DFT results

When the (10-11) facet of rhombohedral In2(CN2)3 [R-3c] (terminated by CN2 over InN, from the bulk band edges) is calculated with HSE06, the surface ionization potential (IP) is 7.70 eV.
We ran r²SCAN on tetragonal manganese cobalt arsenide Mn3Co4As [I4/mmm] and found that its Drude plasma energy ħΩ_p is 3.05 eV, its Fermi-surface rms average of vF is 3.29 ×10⁵ m/s, its interconnect figure of merit ρλ is 19.5 ×10⁻¹⁶ Ω m², its min. plasma freq. is 3.01 eV, its Drude plasma energy (maximum over directions) is 3.14 eV and its ρ0λ along the best axis is 19.3 ×10⁻¹⁶ Ω m².
We ran r²SCAN on a strontium atom occupying a tellurium site (Sr_Te) in amorphous Te33.33O66.67 (mean over sites) (remark: the same calculation in HSE06 failed its lab check; a learned potential made the glass) and found that its transition level ε(0/−) measured from the VBM is 1.59 eV, its transition level ε(−/2−) measured from the VBM is 0.61 eV and its transition level ε(0/2−) measured from the VBM is 1.10 eV.
We ran PBEsol on TiNi5 [P63/mmc] and found that its ΔHf is -0.20 eV/atom.
We ran r2SCAN+rVV10 on the (110) facet of orthorhombic barium tin sulfide Ba2SnS4 [Ama2] (terminated by S over S and S) and found that its surface energy σ is 0.47 J m-2.
We ran AM05 on 2H delafossite AgAlO2 (+2.25% shear strain between [11-20] and [0001]) and found that its calculated band gap is 1.52 eV. When unstrained AgAlO2 (Pna21) is measured, the band gap is 2.95 eV (powder).
We ran HSE06+SOC on holes in Ba2Y2O5 [C2/m] and found that its S (900 K, doping 1e+18 cm⁻³) is 753 uV/K, its S (900 K, doping 1e+19 cm⁻³) is 555 uV/K, its S (900 K, doping 1e+20 cm⁻³) is 358 uV/K and its S (900 K, doping 1e+21 cm⁻³) is 170 uV/K.
When monoclinic platinum nickel silicide PtNi7Si8 [Cm] is calculated with GFN1-xTB (tight binding) (remark: doubtful: it relaxed to a cell whose proportions differ from the given one's by over 8%), the atomic volume is 14.2 Å3/atom.
We ran r2SCAN shifted to the HSE06 gap on tetragonal ordered Mg0.4Cd0.2Zn0.4S [I-4m2] and found that its lowest photon energy with direct absorption coefficient α_dir ≥ 1 μm⁻¹ is 3.41 eV, its calculated excess of the optical onset over the energy gap is 0.03 eV, its lowest photon energy with direct absorption coefficient α_dir ≥ 10 μm⁻¹ is 4.54 eV, its α_direct at λ = 589 nm is 0.00 per μm and its ideal solar cell efficiency for a 0.5 μm thick absorber with direct absorption only is 1.6 %.
We ran r2SCAN+rVV10 with independent particles and HSE06's gap, at long wavelengths on orthorhombic cesium lithium niobium sulfide Cs2LiNbS4 [Fddd] and found that its long-wavelength birefringence in the independent-particle approximation is 0.058 and its static refractive index in the independent-particle approximation is 2.04.
We ran r2SCAN+rVV10 on rhombohedral sodium bismuth indium sulfide NaBiIn4S8 [R3m] and found that its Bi 6s orbital occupancy per atom is 1.9, its centre of gravity of the occupied Bi 6s states with respect to the top of the valence band is -9.43 eV, its Bi 6p orbital occupancy per atom is 2.1, its In 5s orbital occupancy per atom is 0.9, its centre of gravity of the occupied In 5s states with respect to the top of the valence band is -6.24 eV and its In 5p orbital occupancy per atom is 1.5.
We ran rVV10 on triclinic C14H12N2O4 [P-1] and found that its atomic volume is 9.2 Å3/atom. Experimentally, it has a volume of 9.71 Å³/atom (173 K, diffraction).